Compound	Space group	Case	experimental value	Method	Remark	Result
MgZn2O3 (magnesium zinc oxide)	Imm2	(132) surface, top layer MgZn2O3, then MgZn2O3, from the bulk band edges	-	DFT-r2SCAN	-	surface electron affinity 3.98 eV
ordered Mg0.75Hg0.25S0.75Se0.25	Amm2	-	-	DFT-HSE06	-	volume 24.3 Å³ per atom
Ca-Hg compound CaHg2	P6/mmm	(11-20) surface, film 12.2 angstroms in thickness	-	HSEsol	-	calculated band gap 0.00 eV
Y-Pd-Ga compound Y2PdGa	Pmma	neutral V(Ga) defect	-	DFT-r2SCAN	-	change of the net moment by a vacancy 0.16 μB
Ba3Sc2TaO9 (barium scandium tantalum oxide)	P-3m1	-	-	DFT-HSE06	-	calculated gap of one spin 5.19 eV
ThNBr	P4/nmm	Se on Br's site, in the growth that favours it most	-	r²SCAN+rVV10 with HSE06 band edges	further charges may be stable	formation energy with Fermi level at valence band top (charge +1) 1.37 eV; formation energy with Fermi level at valence band top (charge 0) 1.26 eV; formation energy with Fermi level at valence band top (charge -1) 2.09 eV
AgIn5S8 (silver indium sulfide)	P-42m	-	-	r²SCAN and r²SCAN+rVV10	-	electronic permittivity 5.89; ionic permittivity 4.14; refractive index 2.43; birefringence 0.001; reflectance below the gap 0.173; electronic polarisability 52.0 Å³ per formula unit
Al0.125Ga0.875N–In0.1875Al0.8125N heterointerface grown on GaN(10−10)	-	-	-	HSE06+SOC	-	electron barrier from the first layer into the second 0.0895 eV; calculated first layer's gap 3.42 eV; calculated second layer's gap 3.59 eV
fergusonite LaNbO4	C2/c	In(Nb) defect, 1 in every 4 substituted	undoped LaNbO4 (monoclinic fergusonite, C2/c): band gap 4.35 eV (powder, UV-vis diffuse reflectance)	r²SCAN50	doubtful	calculated widest gap near the Fermi level 6.174 eV
Na3SiTe3	P21/c	-	-	r²SCAN+rVV10	-	formation energy -0.81 eV per atom
Ca2MnScO6	P21/c	-	-	r²SCAN+U	-	field gradient Vzz (Ca) -1.81 ×10²¹ V/m²; field gradient's asymmetry (Ca) 0.05; quadrupole coupling size (Ca) 1.78 MHz; highest NQR line (Ca) 0.382 MHz; field gradient Vzz (Mn) -0.90 ×10²¹ V/m²; field gradient's asymmetry (Mn) 0.40
CaNbO3 (calcium niobium oxide)	Imma	-	-	DFT-r2SCAN	-	bulk modulus 183 GPa
MnFeSnSe3 (manganese iron tin selenide)	Cmcm	-	-	r²SCAN+rVV10	-	formation energy -0.48 eV per atom
Y7In3N2	Cmmm	-	-	Boltzmann equation in r²SCAN	without scattering by electrons; metallic, and in good metals electrons carry most of the heat; the lattice part leaves out scattering by electrons, so may be too high	ratio of the lattice thermal conductivity in r2SCAN at 300 K in the best direction to that in the worst 2.64; lattice thermal conductivity in r2SCAN at 300 K in the worst direction 2.31 W/(m K); mean lattice thermal conductivity at 300 K by the Boltzmann equation in r2SCAN 4.82 W/(m K)
ordered Ge0.3125Si0.6875	Cm	C(Ge) defect, Wyckoff position 2a at (0.53, 0, 0.61), chemical potentials most favourable to the defect	-	r²SCAN with HSE06 band edges	-	formation energy with Fermi level at valence band top (charge 0) 2.25 eV
Cs4MnS4 (cesium manganese sulfide)	P42/nmc	-	-	r²SCAN+rVV10 shifted to the HSE06 gap	-	refractive index at long wavelengths 2.13; electronic permittivity 4.55; refractive index at 589 nm 2.19; birefringence at long wavelengths 0.154; birefringence at 589 nm 0.550; onset of direct absorption at 1 per μm 1.08 eV
Cu12Al3Ge (copper aluminum germanide)	P4/mmm	-	-	DFT-r2SCAN	-	shear modulus 53.2 GPa; Young's modulus 143 GPa; Poisson ratio 0.34; density 7.83 g/cm³; hydrostatic bulk modulus 150 GPa; universal anisotropy index 2.6
Li-Sm-Sn compound LiSmSn2	Cmcm	-	-	DFT-r2SCAN	-	electrons per atom (filled shells, Sm 5d) 2.2; band centre from the Fermi level (filled shells, Sm 5d) -2.27 eV; electrons per atom (filled shells, Sn 5s) 1.4; band centre from the Fermi level (filled shells, Sn 5s) -7.93 eV; electrons per atom (filled shells, Sn 5p) 3.0; band centre from the Fermi level (filled shells, Sn 5p) -2.92 eV
HgB2SnO6	R-3	-	-	DFT-HSE06	-	volume 11.1 Å³ per atom
Fe-Co-Ni compound Fe2CoNi	Fm-3m	compare: mixture	-	DFT-PBEsol	-	band gap in PBEsol 0.00 eV
BiScSe3 (bismuth scandium selenide)	R3m	-	-	r²SCAN+rVV10	-	electron density of states mass 1.6 m_e; effective density of conduction states at 300 K 5e+19 per cm³; distance to the next conduction band 0.39 eV; hole mass 0.63 m_e; hole density of states mass 0.96 m_e; effective density of valence states at 300 K 2.4e+19 per cm³
Ca-La-Ir compound Ca3LaIr8	P3m1	-	-	DFT-r2SCAN	-	electrons per atom (filled shells, La 5d) 2.4; band centre from the Fermi level (filled shells, La 5d) -3.01 eV; electrons per atom (filled shells, La 4f) 0.3; band centre from the Fermi level (filled shells, La 4f) -2.01 eV; electrons per atom (filled shells, Ir 5d) 8.1; band centre from the Fermi level (filled shells, Ir 5d) -2.85 eV
cubic NbO(100)/SiC(110) [F-43m] interface	-	-	-	r²SCAN+rVV10	-	shortest distance across 1.77 Å; interface dipole -1.32 eV
cubic pyrochlore Y2Ge2O7	-	conduction-band electrons	-	HSE06+SOC	-	Seebeck coefficient at 600 K (doping 1e+18 per cm³) -443 μV/K; Seebeck coefficient at 600 K (doping 1e+19 per cm³) -249 μV/K; Seebeck coefficient at 600 K (doping 1e+20 per cm³) -91 μV/K
MnCr2RuO8 (manganese chromium ruthenium oxide)	Cmmm	-	-	r²SCAN+U	-	largest spin moment within a sphere 2.64 μB
Na3MnF7	Cm	-	-	r²SCAN+U shifted to the HSE06 gap	-	refractive index at long wavelengths 1.49; electronic permittivity 2.23; refractive index at 589 nm 1.51; birefringence at long wavelengths 0.036; birefringence at 589 nm 0.039; Abbe number 29
Tl2GeTe3O12	R-3m	-	-	DFT-r2SCAN	-	electron density of states mass 0.42 m_e; effective density of conduction states at 300 K 6.8e+18 per cm³; distance to the next conduction band 3.55 eV; hole mass 3.2 m_e; hole density of states mass 10 m_e; effective density of valence states at 300 K 8.1e+20 per cm³
NbMoCr2C2 (niobium molybdenum chromium carbide)	P4mm	-	-	PET-OMat-S (machine-learned potential)	-	elastic constant C44 121.4 GPa; Poisson's ratio (Hill average) 0.257; longitudinal speed of sound in a polycrystal 7.689 km/s; transverse speed of sound in a polycrystal 4.395 km/s; elastic Debye temperature 646.5 K
K2NaVOF5	I4mm	-	-	r²SCAN+U	-	net magnetic moment 0.10 μB per atom
Ta-Pd compound TaPd	P4/nmm	(001) surface	-	DFT-r2SCAN	on (001), next to Pd	barrier to splitting gaseous CH4 in r2SCAN 1.356 eV; transition-state energy for splitting CH4 in r2SCAN 1.36 eV
LaWBO6	P21	-	-	DFT-r2SCAN	-	energy above hull 3 meV/atom; cohesive energy 6.81 eV/atom; density 6.18 g/cm³; formation energy with spin-orbit coupling -2.905 eV/atom
RuPSe	P21/c	-	-	DFT-r2SCAN	-	nearest neighbours (Ru–P) 2.39 Å; nearest neighbours (P–Se) 2.40 Å